Computed values

With r2SCAN, we obtain for SiO2 (I-42d, #122) a highest polar LO phonon frequency of 1236 cm^-1. With r²SCAN+rVV10, we obtain for Im-3m V(111) on P-6m2 InSe(0001) a shortest distance across the interface of 2.44 Å and an interface dipole Δ of -1.56 eV. With r²SCAN, for the best-conducting or the mean polarisation, we obtain for Heusler Ru2MnGa (remark: above a zero of ε1 at 0.36 eV that is too damped to count) an energy ħω_pl of the lowest plasma resonance (highest-conductivity or mean polarisation) of 7.61 eV. With r²SCAN+U shifted to the HSE06 gap, we obtain for Ra2TiTaO6 (I4/mmm, #139) a calculated onset–gap separation (E_onset − E_gap) of 1.69 eV, an absorption threshold for vertical transitions at α = 10 μm⁻¹ of 3.51 eV, an absorption coefficient at 589 nm from direct transitions of 0.062 per μm and an ideal solar cell efficiency for a 0.5 μm thick absorber with direct absorption only of 2.1 %. With r2SCAN, we obtain for PtAu2Sn2Bi2 (C2/m, #12) a resistivity–mean free path product along the worst axis of 22.0 ×10⁻¹⁶ Ω m². With r2SCAN, we obtain for a neutral oxygen monovacancy (V_O) in LaAgTiO4 (P4/nmm, #129) (Wyckoff 2c, x = 0.25, y = 0.25, z = 0.9, oxygen-rich) an unrelaxed E_form of 4.28 eV and a change in net magnetic moment of 0.0 μ_B. Calculations on KC8 (Fddd) with r2SCAN yield a luminous transmittance of a 10 nm thick film of 95 %, a spectral extent of optical hyperbolicity of 1.04 eV and a mean imaginary part of the interband dielectric function from 800 to 2500 nm of 3.1. With r²SCAN with HSE06 band edges, we obtain for an aluminum-for-hafnium substitution (Al_Hf) in HfZrO4 (P2_1, #4) (remark: further charges may be stable) a (+1/−1) charge transition level above the VBM of 1.16 eV and a (+1/−1) charge transition level below the CBM of 4.55 eV. Calculations on FeNi4Ge3 (P4/mmm, #123) with PBEsol yield a lowest zone-center optical phonon frequency (negative if imaginary) of 40.82 cm^-1. Calculations on amorphous Si16As22Se62 (at.%) with r²SCAN+rVV10 (remark: a learned potential made the glass; its conductivities tend to be high) yield a κ_min (Cahill-Pohl, 300 K) of 0.25 W/mK, a high-T Cahill-Watson-Pohl minimum thermal conductivity of 0.26 W/mK, a longitudinal sound velocity v_l of 2.17 km/s and a shear wave speed of 1.16 km/s. With r2SCAN, we obtain for Ni5SiAs (P4/mmm, #123) a bulk elastic modulus of 201 GPa. Experimentally, unstrained Sn3PO4F3 (R3) has a band gap of 4.31 eV (powder, 295 K, diffuse reflectance). With DSH, we obtain for Sn3PO4F3 (P1) (on the lattice of Ge3PO4F3) a calculated direct gap E_g,dir of 5.724 eV.